DFT results

TaWO4 (Cmmm); r²SCAN+U (remark: Two compounds that might be among its lowest competing phases, W8O21 (from the Materials Project, space group Pbam, with 116 atoms in its primitive cell) and W25O73 (from the Materials Project, space group P2/c, with 196 atoms in its primitive cell), went uncalculated, so the energy above the hull may be too low); distance to the convex hull: 76 meV atom⁻¹
AcHAt2 (R3m); r²SCAN+rVV10; distance to the convex hull: 0.0 meV atom⁻¹; density: 7.86 g/cc; formation enthalpy with spin-orbit coupling: -1.240 eV per atom